[DFT (r2SCAN)] Y5TiN6 in C2/m, neutral missing N atom (VN), 8j site at (0.24, 0.34, 0.74), N-rich conditions: E_form = 3.82 eV
[r²SCAN+rVV10 shifted to the HSE06 gap] CsRb5Bi2 in P3m1: calculated blueshift of the absorption onset from the bandgap = 0.27 eV, energy at which direct absorption first reaches 10 per micrometre = 1.64 eV, absorption coefficient at 589 nm from direct transitions = 24 per μm, maximum theoretical PV efficiency for a 0.5-micrometer-thick absorber (direct absorption only) = 4.8 %
[PBEsol, with HSE06's band energies] Sn2O3 (ditin trioxide) in R-3: weighted hole mobility μ(m*_DOS/m_e)^(3/2) = 42 cm² V⁻¹ s⁻¹, in-plane hole mobility (ab plane of a tetragonal, trigonal or hexagonal crystal) = 57 cm² V⁻¹ s⁻¹
[r²SCAN+rVV10] TlBi3O4Cl2 in Amm2: convex hull distance ΔE_hull = 0.0 meV per atom, cohesive energy per atom = 3.78 eV/atom, crystallographic density D_x = 8.21 g/cc, ΔH_f (incl. SOC) = -1.234 eV/atom
[DFT (r2SCAN)] Co8Pt in I4/mmm: crystallographic density D_x = 10.77 g/cc, cohesive energy per atom = 4.82 eV/atom, DOS(E_F) = 0.70 per eV per atom
[DFT (r2SCAN)] MgAu3In in P21/m: volume per atom = 20.3 Å^3/atom
[PET-OMat-S (machine-learned potential)] BaAg2GeS3Se in P21, (100) in-plane biaxial strain of -1%: strain energy per atom = 0.842 meV per atom, average in-plane stress (σ_xx + σ_yy)/2 (tensile > 0) = -0.539 GPa
[DFT (r2SCAN)] Suzuki phase Na6CdCl8: r²SCAN bandgap excluding SOC = 4.87 eV
[DFT (r2SCAN)] c-BN(001)–ErSi interface: interfacial energy = 3.30 J/m^2
[DFT-PBEsol] MgCdZn2S4 in I-42m (remark: without LO-TO splitting): highest-frequency Γ mode without LO–TO splitting = 369 1/cm
[r²SCAN with HSE06 band edges] Mg5CdS6 in C2/m, substitutional Li impurity at the Mg site (LiMg), 4g (0, 0.33, 0) (remark: further charges may be stable): (−/+) charge transition level above the VBM = 0.19 eV, (−/+) charge transition level below the CBM = 2.87 eV
[DFT (r2SCAN)] Rh2ZrGa in I4/mmm: shear modulus = 75.3 GPa, elastic modulus = 200 GPa, Poisson's coefficient ν = 0.33, crystallographic density D_x = 9.82 g/cc, bulk modulus of elasticity = 197 GPa, A^U = 0.82
[DFT (r2SCAN)] ScNi4Au in F-43m, neutral Ni-on-Au antisite (NiAu), periodic cell with 24 atoms: density of electronic states g(E) within roughly 0.4 eV on either side of the Fermi level = 0.969 states/eV per atom, DOS spin polarization near E_F = -47.86 %, M_tot per cell = 6.255 μB, maximum site-projected spin moment = 0.910 μB
[DFT (r2SCAN)] YbIrSn in P-62m, 119Sn Mössbauer parameters: Sn isomer shift relative to CaSnO3 or SnO2 = 1.68 mm/s, quadrupole splitting ΔE_Q of Sn = 0.13 mm/s, EFG V_zz (Sn) = -1.49 ×10²¹ V/m², Sn quadrupolar asymmetry parameter η_Q = 0.56
[r²SCAN with HSE06 band edges] Ba3In2O6 in I4/mmm, H interstitial (H_i), in the growth environment that most promotes this defect: defect formation energy of the -1 charge state for E_F at the valence band edge = 2.64 eV
[r²SCAN+rVV10] AlAsO4(01-12) (P3121)/Al2O3(01-12) (R-3c) junction: work of interfacial separation = 1.86 J/m^2, shortest film–substrate distance = 1.76 angstrom
[r²SCAN+rVV10] Ba3ScBi3 in P21/c: minimum Sc–Bi interatomic distance = 2.87 angstrom, minimum Ba–Bi interatomic distance = 3.46 angstrom
[r²SCAN+rVV10] NO2 (nitrogen(IV) oxide) in P21/c (remark: doubtful): orientationally averaged effective hole mass (harmonic average) = 1.261 m_0
[r²SCAN+rVV10] C19H7BF10O in P-1: convex hull distance ΔE_hull = 428 meV per atom, cohesive energy per atom = 5.33 eV/atom, crystallographic density D_x = 1.92 g/cc
[hybrid DFT (HSE06)] CoCuIn3 in P3m1, (11-20) in-plane biaxial strain of +2%: calculated bandgap = 0.00 eV
[SevenNet-0 (machine-learned potential)] A15 V3Ir, uniaxial [001] strain of +1.5%: volume per atom = 13.7 Å^3/atom; vs experiment: unstrained V3Ir (Pm-3n): volume = 13.70 Å³/atom (diffraction)
[WC] AuVS2 in R-3m, at 10 gigapascals: volume per atom = 15.1 Å^3/atom; vs experiment: AuVS2 (P63/mmc) at ambient pressure: volume = 16.49 Å³/atom (diffraction)
[r²SCAN+rVV10] ScPt3(110) (Pm-3m)/Sr2Nb2O7(010) (Cmc21) junction (remark: this method failed a lab check: work of separation): work of interfacial separation = 1.56 J/m^2
[DFT (r2SCAN)] Mg3B5C in P-62m: heat of formation = -0.17 eV/atom